Li2In2GeS6 (Cc)
functional: r2SCAN
V/N: 23 A^3/atom
measured: volume 22.29 Å³/atom (296 K, diffraction)

Al0.25Ga0.75N/GaN heterojunction (substrate: GaN(10−10))
functional: HSE06 + SOC
remark: this method failed a lab check: barrier for holes
valence band offset of Al0.25Ga0.75N with respect to GaN: -0.158 eV